Computed values

With PBE, we obtain for C15 ZrMo2 a near-Fermi-level density of states (DOS, window half-width ≈ 0.2 eV) of 0.566 states/eV per atom.
Calculations on KMgMoF6 (space group Pmma) with r²SCAN yield a magnetization M of 0.00 Bohr magnetons per atom.
With PBEsol, for the best-conducting or the mean polarisation, we obtain for SrIn5Sn2 (space group I4/mmm) (wavelength: 532, thickness: 10) a lowest plasmon energy (best-conducting or mean polarization) of 11.47 eV.
When SrZn2As2 (P-3m1) is measured, a = 4.223, c = 7.268 Å (powder X-ray diffraction). With PBEsol, we obtain for SrZn2As2 (space group P-3m1) a density ρ of 5.588 g cm⁻³, a mean nearest-neighbour distance of 2.641 Å, a unit-cell parameter a of 4.191 Å, a c-axis lattice parameter of 7.194 Å and a ⟨d⟩ from the As site to its 4 NNs of 2.539 Å.
Calculations on Mn2FeSb2 (space group P3m1) with r²SCAN yield a maximum local moment m_max of 3.94 μB, a magnetization of 0.00 T, a spin polarization ratio at the Fermi energy (absolute value) of 0.0 % and a lowest energy among non-FM spin configurations, referenced to FM of -30 meV per magnetic atom.
Calculations on Mg2ScTaO6 (space group R3) with HSE06 yield a theoretical band gap of 6.28 eV.
With r²SCAN, we obtain for CsNaV2O6 (space group C2/c) a ΔHf of -2.52 eV atom⁻¹.
With r2SCAN+rVV10, we obtain for KBa2NPo (space group Pmc21) an ω_max(Γ) without LO-TO splitting of 455 cm-1.
Calculations on HgPNI2 (space group Amm2) with rev-vdW-DF2 yield a ΔHf of 0.03 eV atom⁻¹.
Calculations on Ba2PBr (space group R-3m) with r2SCAN+rVV10 yield a pressure dependence of the mean index of refraction d⟨n⟩/dP of 30.17 10⁻³ per GPa, a largest stress-optical coefficient of 15.1 per TPa, a maximum M2 (longitudinal acoustic mode) of 48.79 10⁻¹⁵ s³/kg and a largest Brillouin scattering figure of merit n⁷p²/ρv of 872.2 10⁻⁹ m² s/kg.
With r2SCAN, of the electrons alone, at long wavelengths, we obtain for CsNaHfF6 (space group Pnma) a linear birefringence of 0.016 and a real part of the refractive index of 1.443.
With PBE, we obtain for PdPtGeSi (space group Pm) (2 + 2 superlattice) a near-Fermi-level density of states (DOS, window half-width ≈ 0.4 eV) of 0.269 states/eV per atom.
With r²SCAN, we obtain for CsTlCd2Br6 (space group P1) (no spin) a bulk modulus of 12 GPa.
Calculations on TbNiPtGe (space group Pna21) with PBE yield a density ρ of 11.43 g cm⁻³, an E_hull (compound itself excluded from the hull) of 44 meV/atom and a total DOS at the Fermi energy of 0.38 per eV per atom.
With rev-vdW-DF2, we obtain for Li2Tl2OBr2 (space group I4/mmm) a magnetization M of 0.00 Bohr magnetons per atom.
With HSE06, we obtain for MgLaScO4 (space group I4mm) a theoretical band gap of 4.20 eV.